DFT results

Calculations on CdHg2S3 [No. 9] with r²SCAN+rVV10 yield a density of 6.64 g/cm³, an energy above competing phases of 32 meV/atom and a cohesive energy of 2.40 eV/atom.
With DFT-r2SCAN, we obtain for Al14Ca13 [No. 12] a bulk modulus of 43 GPa.
Calculations on TaCrScO6 [No. 102] with r²SCAN+SOC yield a spin magnetisation of 0.23 T.
With MACE-MPA-0 (machine-learned potential), we obtain for SnGa2MgO6 [No. 146] an elastic constant C44 of 65.67 GPa, a Poisson's ratio (Hill average) of 0.303, a longitudinal speed of sound in a polycrystal of 6.776 km/s, a transverse speed of sound in a polycrystal of 3.601 km/s and an elastic Debye temperature of 542.1 K.
Calculations on MnBaSO [No. 11] (ε_biax = +2% in the (010) plane) with LDA+U yield a largest spin moment on one atom of 4.464 μB.
Calculations on Zn17HfY [No. 160] with DFT-r2SCAN yield a states at Fermi level with spin-orbit coupling of 0.18 per eV per atom and a cohesive energy with spin-orbit coupling of 2.05 eV/atom.
Calculations on InTi2C MAX phase (uniaxial strain ε = -2.25% along [0001]) with DFT-HSE06 yield a density of states within about 0.2 eV of the Fermi level of 0.221 states/eV per atom, an energy relative to the unstrained cell of 6.491 meV/atom and a uniaxial stress, positive in tension of -6.202 GPa.
With r²SCAN+rVV10, we obtain for Ag2ZrTe3 [C2/m] an electrons per atom (filled shells, Ag 4d) of 9.8, a band centre from the valence band top (filled shells, Ag 4d) of -4.58 eV, an electrons per atom (filled shells, Zr 4d) of 2.9, a band centre from the valence band top (filled shells, Zr 4d) of -2.60 eV, an electrons per atom (filled shells, Te 5s) of 1.8 and a band centre from the valence band top (filled shells, Te 5s) of -11.26 eV.
With rev-vdW-DF2, we obtain for chlorine (Cl) [No. 64] (uniaxial strain ε = +1.5% along [100]) a volume of 25.8 Å³ per atom. When unstrained Cl (Cmce) is measured, the volume is 28.86 Å³/atom (113 K, diffraction).
Calculations on InVF3 [No. 221] with DFT-HSE06 yield a net magnetic moment of 0.00 μB per atom.
With r²SCAN+U, we obtain for CrCoSbO6 [No. 102] (at 300 kelvin) a lattice thermal conductivity (a) of 21 W/(m K), a lattice thermal conductivity (b) of 21 W/(m K) and a lattice thermal conductivity (c) of 23 W/(m K).
Calculations on trigonal SiO2(10-10)/orthorhombic Au2O3(010) with r²SCAN+rVV10 with HSE06 band edges yield a valence offset (film less substrate) of -1.28 eV and a conduction offset (film less substrate) of 4.09 eV.